DFT results

Zr2CuAl3 (R-3m) by r2SCAN => maximum on-site magnetic moment 0.46 μ_B, saturation magnetic polarisation Js 0.17 T, abs(P(EF)) 19 %, energy advantage of parallel spin alignment over the best alternative arrangement 8 meV per magnetic atom
Mn1 O6 Pd2 (#10) by r²SCAN+U => ρ 6.14 g/cm³, signed distance to the hull of all other phases (positive above) 38 meV atom⁻¹
CaHo3Ni4B16 (I-4m2) by PBEsol => formation energy per atom -0.56 eV per atom
Ir3 Nb1 (#221) by PBE => lowest optical-branch frequency at the BZ center (negative for an imaginary mode) 131.7 cm⁻¹
Ru2 Si2 Y1 (#139) by r2SCAN => cell volume per atom 16.6 A^3/atom
CuGaS2 (copper gallium disulfide) (#166) by MACE-MPA-0 (machine-learned potential) (remark: without LO-TO splitting) => top zone-centre optical mode 432 cm⁻¹; vs measured: CuGaS2 (chalcopyrite, I-42d): highest zone-centre phonon = 372 cm⁻¹ (Raman spectroscopy)
Na2O2 (P42/mnm) by r²SCAN+rVV10 => frequency of the softest optical mode at the Brillouin-zone center 40 cm⁻¹, highest optical phonon frequency for q → 0 including the nonanalytic term 903 cm⁻¹
Mn1 Nb1 S8 Ta2 (#25) by r²SCAN+rVV10 => calculated energy band gap 0.00 eV
Hf1 Li1 Rb1 Te3 (#63) by r2SCAN => calculated energy band gap 0.70 eV
Hf1 Ir2 Mg1 (#225) by r2SCAN => net spin moment 0.00 μB per atom
Ir4 Mn3 (#139), pair: Ir Mn by PET-OMATPES, in a cluster expansion on structures that the potential relaxed and DFT didn't => chemical ordering energy from a cluster expansion fitted to a machine-learning potential 58 meV atom⁻¹
CaZn2As2 (P-3m1) by PET-MAD-S 1.6 (machine-learned potential) => cell volume per atom 20.8 A^3/atom; vs measured: volume = 21.03 Å³/atom (diffraction)
anatase titania, +1% biaxial strain parallel to (001) by PET-MAD-S 1.6+D3(BJ) (machine-learned potential) => energy difference ΔE with respect to the unstrained lattice 2.067 meV atom⁻¹, avg. in-plane stress (+ = tension) 2.949 GPa
Hf2AlC MAX phase (#194) by r2SCAN => phonon-limited resistivity at 300 K along the most conductive direction (r2SCAN) 11.97 uOhm cm, resistivity ratio of the least conductive to the most conductive direction at the r2SCAN level 3.56, phonon-limited resistivity at 77 K from the Ziman formula (r2SCAN) 2.13 uOhm cm, r2SCAN phonon-limited TCR at 300 K 0.388 % per K, τ_Drude(300 K) 16.8 fs, r2SCAN plasma frequency 4.30 eV
Ba2 Hg1 Se2 (#129) by HSEsol => calculated energy band gap 0.54 eV
zinc blende ZnS (#216), -0.8% biaxial strain parallel to (001) by PET-OMat-S (machine-learned potential) => cell volume per atom 20.1 A^3/atom; vs measured: unstrained ZnS (F-43m): volume = 20.51 Å³/atom (diffraction)
Bi1 S3 Sb1 (#160), two-dimensional crystal, thickness 1 layer by LDA => calculated energy band gap 0.74 eV
Ag1 Cu2 Ni1 (#123) by PBEsol => directionally averaged resistivity–mean free path product 8.936 10⁻¹⁶ Ω m², ρλ figure of merit for basal-plane transport 9.259 10⁻¹⁶ Ω m², c-axis resistivity–mean free path product 8.353 10⁻¹⁶ Ω m², Poisson's ratio from the Hill-averaged bulk and shear moduli 0.352, speed of sound (longitudinal, polycrystalline) 4.923 km s⁻¹, transverse acoustic velocity vT in polycrystalline form 2.352 km s⁻¹
C2 Ta1 W1 (#25), V_Ta×, supercell size: 32 atoms by r2SCAN => average outward displacement of the defect's nearest neighbors 0.148 angstrom, maximum host-atom displacement Δr_max 0.173 angstrom
Ni2Sc2Se3 (Imm2) by r2SCAN => formation energy per atom -1.19 eV per atom
CoB (cobalt monoboride) (#141) by r2SCAN => ρ 7.55 g/cm³, E_coh per atom 5.71 eV per atom, DOS at EF 0.379 per eV per atom; vs measured: CoB (Pnma): density = 7.25 g/cm³ (291 K)
Zn3SSeTe (P3m1) by SevenNet-0 (machine-learned potential) => lowest optical-branch frequency at the BZ center (negative for an imaginary mode) 43.12 cm⁻¹
wurtzite boron phosphide, at a pressure of 7.5 GPa by PET-MAD-S 1.6 (machine-learned potential) => lowest optical-branch frequency at the BZ center (negative for an imaginary mode) 227.2 cm⁻¹
B3 Ga1 Mo3 (#63) by r²SCAN+rVV10 => ρ 8.57 g/cm³, signed distance to the hull of all other phases (positive above) 21 meV atom⁻¹, E_coh per atom 6.15 eV per atom, DOS at EF 0.33 per eV per atom